Simulation summary

formula & space group & system & method & remark & result & observed \\
\hline
TiLi$_{3}$NaSe$_{4}$ & P$\bar{4}$3m & - & r2SCAN+rVV10 & - & atomic volume 25.5 Å3/atom & - \\
RhS$_{2}$ & P4$_{2}$/mnm & - & GGA-PBE & - & wavenumber of the lowest-lying optical phonon at the Brillouin zone centre (negative if imaginary) -142.6 cm⁻¹ & - \\
Ru$_{3}$Y$_{5}$ & P6$_{3}$/mcm & - & r2SCAN meta-GGA & - & rms electron velocity at the Fermi level 3.12 10⁵ m/s & - \\
K$_{4}$BrF$_{3}$ & Pm$\bar{3}$m & - & DFT-LDA & - & compression modulus 29 GPa & - \\
BaCr2O4 & Fd-3m & - & r2SCAN+U & - & atomic volume 13.3 Å3/atom & BaCr2O4 (Pmmn): volume 13.37 Å³/atom (diffraction) \\
VNbSe$_{4}$ & P$\bar{6}$m2 & j: 0.3, double counting: fixed, kelvin: 600 & PBEsol+DMFT at 600 K with J = 0.3 eV and a fixed double counting, paramagnetic & - & paramagnetic DMFT band gap 0.0 eV; mass renormalisation factor within DMFT 1.3; linear specific-heat coefficient γ (DMFT, per f.u.) 22.0 mJ/(mol K²); largest screened local moment along one axis from paramagnetic DMFT 0.4 Bohr magnetons; largest unscreened (instantaneous) local moment along one axis within DMFT 1.70 Bohr magnetons & - \\
AuNaSe & Cmcm & - & r2SCAN+rVV10 & - & E$_{f}$ -0.67 eV atom⁻¹ & - \\
Be$_{2}$Na$_{2}$O$_{3}$ & C2/m & - & r2SCAN meta-GGA & without LO-TO splitting & highest Γ-point phonon frequency 935 cm⁻¹ & - \\
TaOF$_{3}$ & Cmcm & - & r2SCAN meta-GGA & - & magnetic moment per atom 0.00 Bohr magnetons per atom & - \\
CdNa$_{4}$As$_{2}$ & R$\bar{3}$m & - & r2SCAN+rVV10 & - & atomic volume 27.8 Å3/atom & - \\
OsTl$_{2}$O$_{2}$Cl$_{4}$ & I4/mmm & - & HSE06 hybrid DFT & - & theoretical lowest direct bandgap 2.72 eV & - \\
NaNbS2 & P63/mmc & - & GGA-PBE & - & magnetic moment per atom 0.00 Bohr magnetons per atom & - \\
CdPdAs & F$\bar{4}$3m & - & r2SCAN+rVV10 & - & flat-surface solar absorptance 45 %; −ε′/ε″ (800 nm) 0.08 & - \\
PtF$_{4}$ & Fdd2 & - & r2SCAN+rVV10 & - & dn_avg/dP 16.28 10⁻³ per GPa; stress-optical constant C$_{max}$ 25.28 per TPa; highest AO figure of merit for longitudinal acoustic waves 30.84 10⁻¹⁵ s³/kg; maximum Brillouin figure of merit n⁷p²/(ρv) 420 10⁻⁹ m² s/kg & - \\
L12 TiPd3 & Pm-3m & +1.6% uniaxial strain along [001] & DFT-LDA & - & mean magnitude of the group velocity on the Fermi surface 2.596 10⁵ m/s; energy relative to the unstrained structure 2.264 meV/atom; uniaxial normal stress (compression negative) 3.343 GPa & - \\
NiSi & - & slab model of the (001) surface, about 11 Å thick, with Co for the outermost Ni & r2SCAN meta-GGA & - & theoretical E$_{g}$ 0.00 eV & - \\
Os$_{2}$ThSi$_{2}$ & I4/mmm & - & r2SCAN meta-GGA & - & mass density 12.75 g cm⁻³; energy relative to the most stable decomposition products -140 meV/atom; energy of cohesion 7.09 eV atom⁻¹; total density of states (TDOS) at E$_{F}$ 0.49 per eV per atom & - \\
FeNbI7 & Cm & - & r2SCAN+U & the magnetic order is undecided & maximum on-site magnetic moment 3.57 Bohr magnetons; saturation magnetization 0.00 T; min(E$_{non}$-FM) − E$_{FM}$ -1 meV per magnetic atom & - \\
SnPbSe$_{2}$ & Pmn2$_{1}$ & - & r2SCAN+rVV10 & - & atomic volume 28.0 Å3/atom & - \\
Cs7Fe4As4Br5 & P4/mmm & - & r2SCAN meta-GGA & - & E$_{f}$ -1.19 eV atom⁻¹ & - \\
CsLiZnCl4 & I-4 & - & r2SCANh & - & theoretical E$_{g}$ 6.40 eV & - \\
Ba$_{2}$C$_{2}$S & P4/nmm & start: HSE06 & derived from G0W0 from HSE06 & - & ΔE$_{g}$ (G₀W₀ − HSE06) 1.12 eV & - \\
Al$_{2}$LiCsSb$_{2}$ & P3m1 & - & r2SCAN meta-GGA & - & atomic volume 30.1 Å3/atom & - \\
α-PtO2 & P-3m1 & - & PET-OMat-S+D3(BJ) (machine-learned potential) & - & atomic volume 12.0 Å3/atom & - \\
NiFe$_{2}$ & Cmme & (110)-oriented surface, 4.6 Å film & DFT-LDA & - & magnetic moment per atom 1.91 Bohr magnetons per atom & - \\
PtCa$_{2}$Si & Amm2 & - & GGA-PBE & - & mass density 5.09 g cm⁻³; energy relative to the most stable decomposition products 43 meV/atom; energy of cohesion 4.25 eV atom⁻¹; total density of states (TDOS) at E$_{F}$ 0.58 per eV per atom & - \\
VK$_{3}$O$_{4}$ & I$\bar{4}$2m & - & r2SCAN meta-GGA & without LO-TO splitting & highest Γ-point phonon frequency 830 cm⁻¹ & - \\
Al$_{8}$Pd$_{4}$Y & I4/mmm & - & r2SCAN meta-GGA & - & theoretical E$_{g}$ 0.00 eV & - \\
Rh$_{3}$Ca$_{4}$H$_{12}$ & Im$\bar{3}$m & - & r2SCAN meta-GGA & - & room-temperature resistivity 3.8 micro-ohm cm & - \\
Sn3STe2 & P-3m1 & - & DFT-LDA & - & theoretical E$_{g}$ 0.00 eV & - \\
Ta$_{2}$Se$_{5}$ & Cmmm & - & MACE-MPA-0 (machine-learned potential) & - & atomic volume 28.2 Å3/atom & - \\
K$_{2}$S & Fm$\bar{3}$m & at 3 GPa & GGA-PBEsol & - & atomic volume 29.1 Å3/atom & K2S (Fm-3m) at ambient pressure: volume 33.65 Å³/atom (diffraction) \\